compound & symmetry & theory & remark & result & observed \\
\hline
AlGa$_4$CuTe$_8$ & P-42m, #111 & r²SCAN+rVV10 and r²SCAN & signs depend on the cell's orientation & piezo constant e14 -0.03 C/m²; piezo constant e36 -0.06 C/m² & - \\
C12H8Br2CuN4 & P-1 & r²SCAN+D3(BJ) & - & average volume per atom 12 Å3/atom & volume 12.29 Å³/atom (298 K, diffraction) \\
ε-gallium monotelluride & - & DFT-r2SCAN & signs depend on the cell's orientation & second-order nonlinear coefficient d$_{22}$ -54.5 pm/V & - \\
C$_8$H$_{14}$N$_2$O$_7$ & P-1, #2 & r²SCAN+rVV10 & - & minimum H–O interatomic distance 0.98 Å; minimum H–N interatomic distance 1.03 Å; minimum C–H interatomic distance 1.08 Å; minimum C–O interatomic distance 1.23 Å; C–C nearest-neighbor distance 1.37 Å & - \\